Q: What does r2SCAN meta-GGA give for AgAu4Zn10 [R-3m]?
A: The E_form is -0.10 eV per atom.

Task: estimate the r2SCAN meta-GGA result for BaMgAu2 [Pnma].
Answer: E_form -0.73 eV per atom

Q: What does HSE06+D3(BJ) give for bismuthinite (Bi2S3) (pressurized to 4 GPa)?
A: The calculated Eg is 1.73 eV.
Measurements on Bi2S3 (orthorhombic, Pnma) at ambient pressure find a band gap of 1.3 eV.

Q: What does r2SCAN+SOC give for ZrTi2ZnIn2 [I4/mmm]?
A: The DOS within ~0.4 eV of EF is 0.803 states/eV per atom.